| Compound | Symmetry | System | Theory | Remark | Result | experimental value |
|---|---|---|---|---|---|---|
| HfW2C2 | Immm | - | HSE12s+SOC | - | density of states within about 0.2 eV of the Fermi level 0.399 states/eV per atom | - |
| ZrCu2Sn | P63/mmc | - | HSE12s | - | density of states within about 0.2 eV of the Fermi level 0.169 states/eV per atom | - |
| EuMgSb | #139 | - | DFT-PBEsol | - | density of states within about 0.2 eV of the Fermi level 2.001 states/eV per atom; spin polarisation near the Fermi level 88.56 %; largest spin moment on one atom 6.563 μB | - |
| PdPtTa2 | #65 | +1% biaxial strain in the (001) plane | DFT-r2SCAN | - | density of states within about 0.2 eV of the Fermi level 0.602 states/eV per atom; mean Fermi velocity 5.670 10⁵ m/s; mean in-plane stress, positive in tension 4.899 GPa | - |
| Ir3Si2 | #164 | +2% biaxial strain in the (0001) plane | DFT-HSE06 | - | density of states within about 0.2 eV of the Fermi level 0.168 states/eV per atom | - |
| Pd2In | Pnma | (001) surface, 16.5 Å film | DFT-r2SCAN | - | density of states within about 0.2 eV of the Fermi level 0.371 states/eV per atom | - |
| AuC2Ca | #38 | on the lattice of CaNiC2 | DFT-r2SCAN | - | density of states within about 0.2 eV of the Fermi level 0.181 states/eV per atom; mean Fermi velocity 6.013 10⁵ m/s; Drude plasma energy (mean over directions) 3.867 eV; resistivity times mean free path, ρλ (mean over directions) 21.55 10⁻¹⁶ Ω m² | - |
| AuNiSn6 | #148 | - | r²SCAN-L | - | density of states within about 0.2 eV of the Fermi level 0.429 states/eV per atom | - |
| AlGaSc2 | #51 | - | BEEF-vdW | - | density of states within about 0.2 eV of the Fermi level 0.456 states/eV per atom | - |
| L12 MnPt3 | - | +2% biaxial strain in the (111) plane, other dimensions held | PBEsol+SOC | - | density of states within about 0.2 eV of the Fermi level 0.890 states/eV per atom; largest spin moment on one atom 3.775 μB; largest orbital moment on one atom, in size 0.014 μB | unstrained MnPt3 (Pm-3m): ordered moment = 3.6 μB (for Mn, 77 K, neutron diffraction with magnetization) |
| La2ScZn | #99 | - | rMS-RPBEl | - | density of states within about 0.2 eV of the Fermi level 1.227 states/eV per atom; mean Fermi velocity 2.795 10⁵ m/s | - |
| NVW | #10 | - | r²SCAN+SOC | - | density of states within about 0.2 eV of the Fermi level 0.478 states/eV per atom | - |
| YSn | Cmcm | - | DFT-PBEsol | - | density of states within about 0.2 eV of the Fermi level 0.544 states/eV per atom; mean Fermi velocity 4.678 10⁵ m/s | - |
| W2Pt3Pd | Pmm2 | (110) surface, 6.8 Å film | DFT-r2SCAN | - | density of states within about 0.2 eV of the Fermi level 0.674 states/eV per atom | - |
| Cd5Se3Te2 | #12 | - | DFT-r2SCAN | - | density of states within about 0.2 eV of the Fermi level 0.161 states/eV per atom | - |
| B2FeMn3 | #42 | +2% biaxial strain in the (001) plane, other dimensions held | HSE12s | - | density of states within about 0.2 eV of the Fermi level 0.289 states/eV per atom; energy relative to the unstrained cell 16.18 meV/atom; mean in-plane stress, positive in tension 14.70 GPa | - |
| LaSr2Te3 (11-20) surface | #164 | 9.2 Å film | MVS | - | density of states within about 0.2 eV of the Fermi level 0.361 states/eV per atom | - |
| Co6NiRu | #123 | - | HSE12s | doubtful: the cell isn't fully relaxed | density of states within about 0.2 eV of the Fermi level 0.314 states/eV per atom; spin polarisation near the Fermi level -48.03 %; largest spin moment on one atom 2.447 μB | - |
| Al3Ni2Pt | #156 | -0.5% biaxial strain in the (10-10) plane | DFT-HSE06 | - | density of states within about 0.2 eV of the Fermi level 0.338 states/eV per atom; energy relative to the unstrained cell 0.229 meV/atom; mean in-plane stress, positive in tension -0.926 GPa | - |
| BaN2 (barium diazenide) | #139 | on the lattice of SrN2 | DFT-r2SCAN | - | density of states within about 0.2 eV of the Fermi level 0.479 states/eV per atom | - |
| AlBa2Zn | #160 | - | DFT-PBEsol | - | density of states within about 0.2 eV of the Fermi level 1.161 states/eV per atom; mean Fermi velocity 2.331 10⁵ m/s; shear modulus (Hill average) 5.74 GPa; Young's modulus (Hill average) 15.18 GPa; elastic constant C11 31.23 GPa; elastic constant C12 9.68 GPa | - |
| PtRuScZr | #216 | +2% biaxial strain in the (001) plane | DFT-r2SCAN | - | density of states within about 0.2 eV of the Fermi level 0.593 states/eV per atom; mean Fermi velocity 5.129 10⁵ m/s; mean in-plane stress, positive in tension 1.565 GPa | - |
| CdS2Sn4Te3 | #139 | - | DFT-r2SCAN | - | density of states within about 0.2 eV of the Fermi level 0.215 states/eV per atom | - |
| Sc2SeTe2 | R-3m | +2.25% shear strain between [1-100] and [11-20] | optB86b-vdW | - | density of states within about 0.2 eV of the Fermi level 0.080 states/eV per atom; energy relative to the unstrained cell 1.350 meV/atom; shear stress 0.716 GPa | - |